Q: What does r²SCAN give for CaNiCu2 (R3m)?
A: The volume is 17.4 Å³ per atom.

Q: What does r²SCAN+rVV10 give for Pu4KBr8 (R-3m)?
A: The volume is 33.5 Å³ per atom.

Q: What does r²SCAN give for NbTa2Sb5O16 (P-1)?
A: The volume is 13.5 Å³ per atom.

Q: What does r²SCAN give for In3Pt2Ba4 (C2/m)?
A: The volume is 33.8 Å³ per atom.

Task: estimate the r²SCAN+SOC result for CdZn3SeTe3 (Amm2).
Answer: volume 28.6 Å³ per atom

Task: estimate the GGA-PBEsol result for Sn8PtPd5 (P2/m).
Answer: volume 20.8 Å³ per atom

Q: What does r²SCAN give for NaAlSiO4 (Pca21)?
A: The volume is 13.2 Å³ per atom.
Measurements on it find a volume of 13.26 Å³/atom (diffraction).

Q: What does PET-MAD-S 1.6 (machine-learned potential) give for PtS (P42/mmc) (biaxial ε_∥ = -4.5%, (100) plane)?
A: The volume is 17.7 Å³ per atom.
When unstrained PtS (P42/mmc) is measured, the volume is 18.36 Å³/atom (diffraction).

Q: What does r²SCAN give for Zr8Mg (I4/mmm)?
A: The volume is 23.2 Å³ per atom.

Task: estimate the GGA-PBEsol result for ordered ZnSe0.5S0.5 (P-4m2) (4:4 superlattice).
Answer: volume 20.7 Å³ per atom

Q: What does r²SCAN give for RhMn2Si (I-4m2)?
A: The volume is 13.2 Å³ per atom.

Task: estimate the r²SCAN+rVV10 result for InZn2AgSe3S (P1).
Answer: volume 23.9 Å³ per atom

Task: estimate the r²SCAN result for Au3Ni2Ti3 (P-62m).
Answer: volume 15.2 Å³ per atom

Q: What does GGA-PBEsol give for Al2Ga2InBAs6 (Cm)?
A: The volume is 22.0 Å³ per atom.

Q: What does r²SCAN give for RhNi2Mn (P4/mmm)?
A: The volume is 12.1 Å³ per atom.

Q: What does GGA-PBEsol give for SnZnBeGeP4 (C2) (remark: doubtful: it relaxed to a cell whose proportions differ from the given one's by over 8%)?
A: The volume is 19.7 Å³ per atom.